DFT results

When Ni10ScCa [#47] is calculated with DFT-r2SCAN, the calculated E_gap is 0.00 eV.
When Pd3Pt [#166] is calculated with SOGGA, the calculated E_gap is 0.00 eV.
We ran DFT-HSE06 on a chemically disordered alloy of ZnIn2Se2Te2 [#82] and found that its calculated E_gap is 1.66 eV.
When a 2D sheet of MoWS3Se (-1% uniaxial strain in its plane, at right angles to a shortest lattice vector) is calculated with DFT-HSE06, the calculated E_gap is 2.19 eV.
We ran DFT-HSE06 on CaSe3 [Aea2] (on the lattice of CaS3) and found that its calculated E_gap is 0.73 eV.
When GaPdU [#189] is calculated with DFT-HSE06, the calculated E_gap is 0.00 eV.
When NpNa2RbO5 [#71] is calculated with DFT-HSE06, the calculated E_gap is 3.11 eV.
When C12H22N2O3S [#7] is calculated with DFT-HSE06, the calculated E_gap is 4.62 eV.
When VNbSrO6 [#2] is calculated with DFT-r2SCAN, the calculated E_gap is 3.21 eV.
We ran DFT-r2SCAN on PaSc2Li2Se6 [#12] and found that its calculated E_gap is 0.29 eV.
We ran DFT-HSE06 on Ge7S3 [#147] and found that its calculated E_gap is 0.95 eV.
When Ga4CN2O [#121] is calculated with DFT-HSE06, the calculated E_gap is 2.72 eV.
We ran optB88-vdW on Sn2Al2Si2O11 [#2] and found that its calculated E_gap is 1.66 eV.
When GaMgAgSe3 [#20] is calculated with G0W0 with spin-orbit coupling, the calculated E_gap is 2.29 eV.
When Pu4SrO12 [#12] is calculated with DFT-HSE06, the calculated E_gap is 2.01 eV.
When SnSi5 [P2/m] (on the lattice of GeSi5) is calculated with DFT-HSE06, the calculated E_gap is 0.23 eV.
When perovskite TiCaO3 [#62] is calculated with DD-r2SCANH, the calculated E_gap is 4.32 eV. Experimentally, TiCaO3 (Pnma) has a band gap of 3.4 eV (n-type).
When Tl2SeF [#129] is calculated with DFT-HSE06, the calculated E_gap is 0.00 eV.
When MoCrP2 [#187] (4 + 4 superlattice) is calculated with DFT-HSE06, the calculated E_gap is 0.00 eV.
When ZnHg2Cd3Te6 [#8] is calculated with DFT-HSE06, the calculated E_gap is 0.98 eV.
When UCe2S6 [#71] is calculated with DFT-HSE06, the calculated E_gap is 1.30 eV.
We ran DFT-r2SCAN on Ga2Rh3Ti [#123] and found that its calculated E_gap is 0.00 eV.
We ran DFT (LDA) on Y3CuIn2Al3 [P-62m] and found that its calculated E_gap is 0.00 eV.
We ran DFT-HSE06 on Zn3Cu6As4S12 [#1] and found that its calculated E_gap is 1.73 eV.
We ran DFT-r2SCAN on In2Ag3La [#12] and found that its calculated E_gap is 0.00 eV.
When Ag2Hf2NbPO10 [C2] is calculated with optB88-vdW, the calculated E_gap is 2.51 eV.
When Re2P [Pnma] is calculated with DFT-r2SCAN, the calculated E_gap is 0.00 eV.
We ran r2SCAN0 on Cs2Ag2TiS4 [P42/mcm] and found that its calculated E_gap is 3.32 eV. When it is measured, the optical gap is 2.44 eV (at an unstated temperature, from optical measurements).
When SnCs2Te3O12 [#166] is calculated with DFT-r2SCAN, the calculated E_gap is 1.60 eV.
When a chemically disordered alloy of (AlxCo1−x)2O3 (x = 0.875) [#167] is calculated with DFT-HSE06, the calculated E_gap is 4.63 eV.
We ran DFT-HSE06 on ordered In0.5Ga0.5P [#156] (3 + 3 superlattice) and found that its calculated E_gap is 1.38 eV. As measured, In0.5Ga0.5P (alloy, F-43m) has a band gap of 1.9 eV (295 K).
When ZnSrC2N4 [#63] is calculated with Hartree-Fock, the calculated E_gap is 11.26 eV.